Task: estimate the r²SCAN+rVV10 result for Ga<sub>2</sub>S<sub>3</sub> in Cmc2<sub>1</sub>.
Answer: calculated rate of change of the minimum vertical gap with the natural logarithm of volume 1.11 eV and bulk modulus (K) 35.9 GPa
Experiment gives Ga2S3 (Cc) a bulk modulus of 47 GPa (powder, high-pressure X-ray diffraction).